First-principles data

When CeCr₂IO₈ (No. 65) is calculated with r²SCAN, the calculated band gap in the presence of spin-orbit coupling is 0.00 eV.

We ran r²SCAN on AgPtO₃ (No. 148) and found that its spectral position of the reflectivity minimum is 640 nm and its minimum reflectance of the dip is 14 %.

We ran r2SCAN+rVV10 on Tl4Tb3TmS8 (R-3m) (remark: 4f levels left out) and found that its calculated band gap in the presence of spin-orbit coupling is 1.54 eV.

We ran HSE on the Nb 3d5/2 core level of SrNb2O6 (P-31m) and found that its EB referred to the valence-band maximum (VBM) is 202.91 eV.

We ran vdW-DF-cx on ordered AgBr₀.₇₅I₀.₂₅ (No. 221) and found that its E_f is -0.5 eV atom⁻¹.

We ran r2SCAN shifted to the HSE06 gap on SrZn(SeO₃)₂ (No. 14) and found that its E_onset (direct absorption, α = 1/μm) is 6.01 eV, its calculated onset–gap separation (E_onset − E_gap) is 0.09 eV, its E_onset (direct absorption, α = 10/μm) is 6.27 eV, its α_direct at λ = 589 nm is 0.00 per μm and its η_max of an ideal 0.5 μm thick solar cell (direct transitions only) is 0.0 %.

We ran r2SCAN+U+rVV10 on Ba₅SrNd₂Fe₄O₁₅ (No. 9) and found that its ρ is 6.11 g/cc and its energy relative to the most stable decomposition products is -15 meV atom⁻¹.

We ran r²SCAN on the (0001) surface of CaYPd4In2 (P-6m2) (ending in half a plane of Ca over Pd) and found that its work function is 2.5 eV.

We ran r²SCAN on HgRhTeO₆ (No. 15) and found that its convex hull distance ΔE_hull is 30 meV atom⁻¹, its atomisation energy per atom is 3.64 eV atom⁻¹, its ρ is 7.58 g/cc and its formation energy with SOC is -0.827 eV atom⁻¹.

We ran HSE on C18H16N6 (P21/c) and found that its calculated band gap Eg is 4.0 eV.

When Cu₂As (No. 71) is calculated with GGA-PBEsol, the electronic density of states near the Fermi level (within about 0.2 eV) is 0.282 states/eV per atom, the avg. Fermi velocity vF is 7.996 10⁵ m/s, the ħω_p (directional average) is 6.138 eV and the product of resistivity and electron mean free path, averaged over directions is 11.27 10⁻¹⁶ Ω m².

We ran r2SCAN+rVV10 on AgAlSnSe4 (I-4) and found that its C16 is 0.5 GPa.

When K₂V₂HF₃Cl₄ (No. 69) is calculated with GGA-PBEsol, the net spin moment is 0.3 μB per atom.

As measured, SeO2 (P42/mbc) has a volume of 14.65 Å³/atom (173 K, diffraction). When beta-SeO₂ is calculated with SCAN+rVV10, the volume is 14 Å³/atom.

We ran r²SCAN on the Mössbauer signal from 121Sb nuclei in Ba₂Pd₃CuSb₄ (No. 115) and found that its average isomer shift relative to InSb is 0.11 mm/s.

We ran r2SCAN+U on K₄Cu₃CdF₁₂ (No. 229) and found that its modulus of the copper nuclear quadrupole coupling e²Qq/h is 173 MHz, its highest-frequency Cu NQR line is 86.5 MHz, its Cd-site Vzz is 0.028 ×10²¹ V/m² and its EFG asymmetry parameter η at the Cd site is 0.00.